AgIr5S8 [No. 216] by r²SCAN → energy above hull 104 meV/atom, cohesive energy 4.81 eV/atom, states at Fermi level 0.42 per eV per atom, unenhanced Sommerfeld coefficient 13.7 mJ/(mol K²), density 8.82 g/cm³, formation energy with spin-orbit coupling -0.372 eV/atom
Y2MgCu2 [No. 127] by r²SCAN → volume at 300 K 21.85 Å³/atom, density at 300 K 5.00 g/cm³, static bulk modulus 65 GPa, bulk modulus at 0 K 64 GPa, bulk modulus at 300 K 62 GPa, heat capacity at constant pressure at 300 K 125.5 J/(mol K) [experiment: volume 21.76 Å³/atom (diffraction)]
Sr2IrAu3Ga4 [P-4m2] by r²SCAN → energy above hull 36 meV/atom, cohesive energy 3.85 eV/atom, states at Fermi level 0.46 per eV per atom, unenhanced Sommerfeld coefficient 10.8 mJ/(mol K²), density 10.01 g/cm³, formation energy with spin-orbit coupling -0.628 eV/atom
ScTi6Sn4 [No. 166] by r²SCAN → energy above hull 0.0 meV/atom, cohesive energy 4.56 eV/atom, states at Fermi level 0.70 per eV per atom, unenhanced Sommerfeld coefficient 18.3 mJ/(mol K²), density 6.17 g/cm³, formation energy with spin-orbit coupling -0.456 eV/atom
SnS2 (tin disulfide) [No. 122] by a learned potential, harmonic, at constant volume, without any electrons' part, on a structure that the potential relaxed and DFT didn't → harmonic heat capacity at 298 K by a learned potential 66.9 J/(mol K) [experiment: SnS2 (P-3m1): heat capacity 70.11 J/(mol K) (298.15 K, evaluated compilation)]
Cs2Hg3Ge2S8 [No. 2] by r²SCAN+rVV10 → isochoric heat capacity (50 K) 158 J/(mol K), isochoric heat capacity (100 K) 237 J/(mol K), isochoric heat capacity (200 K) 316 J/(mol K), isochoric heat capacity (298 K) 345 J/(mol K), isochoric heat capacity (600 K) 366 J/(mol K), isochoric heat capacity (1000 K) 370 J/(mol K)
Zn2GeSiN4 [No. 121] by r²SCAN → isochoric heat capacity (50 K) 14.4 J/(mol K), isochoric heat capacity (100 K) 47.2 J/(mol K), isochoric heat capacity (200 K) 97.6 J/(mol K), isochoric heat capacity (298 K) 132.8 J/(mol K), isochoric heat capacity (600 K) 176.8 J/(mol K), isochoric heat capacity (1000 K) 191.2 J/(mol K)
TiWPt2Al4 [No. 25], -3% biaxial strain in the (001) plane by PBEsol+DMFT → electronic heat capacity coefficient γ 9.312 mJ/(mol K²)